Simulation summary

With HSE06, we obtain for NaAgRe2O8 (I-4) a computed bandgap of 3.85 eV.
Calculations on CaGeO3 (I4/mcm) with r2SCAN yield a ρ_calc of 5.16 g/cm³, an energy relative to competing phases of 78 meV per atom and a cohesive energy of 5.35 eV/atom. In experiments on CaGeO3 (perovskite, Pnma), the density is 5.17 g/cm³.
Calculations on CaLaCo4B4 (P4/mmm) with r2SCAN+rVV10 yield a ρ_calc of 6.02 g/cm³, a cohesive energy of 5.55 eV/atom and a N(EF) of 0.34 per eV per atom.
Calculations on ZrTi3Si3Ge (Pm) with PBE yield a DOS within ~0.4 eV of EF of 0.387 states/eV per atom.
With HSE06, we obtain for CsNaS (P4/nmm) a computed direct band gap of 3.57 eV, a ρ_calc of 3.42 g/cm³ and an energy relative to competing phases of -29 meV per atom.
Calculations on hexagonal Laves phase VBe2 with r2SCAN yield a mean atomic volume of 9.7 Å³ per atom.
Calculations on Ba3SrZr4O12 (Pm) with PBE yield an average electron effective mass of 0.57 m0.
With r2SCAN, we obtain for BeMoO4 (F-43m) a shear modulus G of 29.2 GPa and a Young's modulus (Y) of 79 GPa.
With r2SCAN+U, we obtain for MnCl2 (P-1) a ρ_calc of 3.04 g/cm³ and an energy relative to competing phases of 13 meV per atom. Experimentally, MnCl2 (R-3m) has a density of 2.98 g/cm³ (given as specific gravity).
With r2SCAN+rVV10, we obtain for PdSe2Cl6 (C2/c) a mean atomic volume of 26.2 Å³ per atom. In the lab, it shows a volume of 26.91 Å³/atom (diffraction).
With r2SCAN, we obtain for ordered NiSn0.25Ge0.75 (Pmn2_1) an energy relative to competing phases of 23 meV per atom and a N(EF) of 0.29 per eV per atom.
With PBE+D3(BJ), we obtain for a two-dimensional crystal of TaVS5 (Pmm2) (1 layer) a cleaving energy of 0.28 J/m².
With r2SCAN, we obtain for HgPd4Te3 (Imm2) a computed bandgap of 0.00 eV.
Calculations on double perovskite Cs2AgInF6 (Fm-3m) with HSE06 yield a computed direct band gap of 4.09 eV.
Calculations on the (010) surface of CrAlB3 (Cm) (7.3 Å film) with PBE (remark: doubtful: it includes the strain energy of another functional's geometry) yield a surface energy γ of 2.41 J/m².
With PET-OMAD-S (machine-learned potential), we obtain for Al2AsP (Pmmn) (2 + 2 superlattice) a mean atomic volume of 16.9 Å³ per atom.
Calculations on Ti2CuAl (I4/mmm) with PBEsol yield an a-axis lattice constant of 3.860 angstrom, a length of lattice vector c of 7.880 angstrom, a ρ_calc of 5.268 g/cm³ and a mean nearest-neighbour distance of 2.730 angstrom.
Calculations on RbK2InP2 (Ibam) (temperature: 800) with PET-MAD, by classical dynamics at 300 K yield an αL(300 K) from MD with a universal MLIP of 24.4 ppm/°C.
With PET-MAD-S 1.6 (machine-learned potential), we obtain for ScInN2 (P-4m2) (-1% biaxial strain in the (001) plane) a mean atomic volume of 15.0 Å³ per atom.
Calculations on Ir3Pd3Pt4H2 (Pmm2) with PBEsol yield a mean atomic volume of 12.7 Å³ per atom.
With r2SCAN, we obtain for BeRh2O4 (Fd-3m) an ε∞ (r2SCAN) of 6.98.
With PBE, we obtain for Ca2YH7 (Immm) a computed bandgap of 0.00 eV.
With PET-OMat-S (machine-learned potential), we obtain for NiCuSn (P3m1) a formation energy per atom of 0.24 eV/atom.
Calculations on a sheet of MoS2 (two layers, parallel, S over a hollow) with PBE+D3(BJ) yield an interlayer binding energy of the bilayer of 0.503 J/m².
With r2SCAN, we obtain for HfTiH3 (Cmmm) a computed bandgap of 0.00 eV.
With PET-OMAD-S (machine-learned potential), we obtain for ZrMo2 Laves phase a G_Hill of 39.28 GPa, an E_VRH of 109.7 GPa, an elastic modulus C11 of 223.5 GPa, an elastic modulus C12 of 153.2 GPa, an elastic modulus C44 of 42.28 GPa and a Poisson's ratio (Voigt–Reuss–Hill average) of 0.397. As measured, it has a shear modulus of 66.1 GPa (C15 Laves, polycrystal, sample with 5% Mo, corrected for porosity, ultrasonic pulse-echo).
Calculations on Dy2Tl5In (I4/mmm) with r2SCAN yield a ρ_calc of 11.68 g/cm³, an energy relative to competing phases of 0 meV per atom and a N(EF) of 0.44 per eV per atom.
With r2SCAN+U, we obtain for Co2FeSb3O12 (I4_1md) a magnetization M of 0.00 μB/atom.
Calculations on TiVRh (I4mm) with r2SCAN yield a ρ_calc of 7.69 g/cm³, an energy relative to competing phases of 88 meV per atom, a cohesive energy of 5.42 eV/atom and a N(EF) of 0.66 per eV per atom.
Calculations on BaLaAgTe3 (Cmcm) with r2SCAN, of the electrons alone, at long wavelengths yield a RI of 2.719 and a linear birefringence of 0.141.
Calculations on Ti3Ta3Al2 (R32) with r2SCAN (remark: without LO-TO splitting) yield a top zone-centre optical mode of 308 1/cm.
Calculations on L12 ScAl3 (Pm-3m) with r2SCAN with the coupling to phonons yield a r2SCAN Sommerfeld coefficient of 3.31 mJ/(mol K²).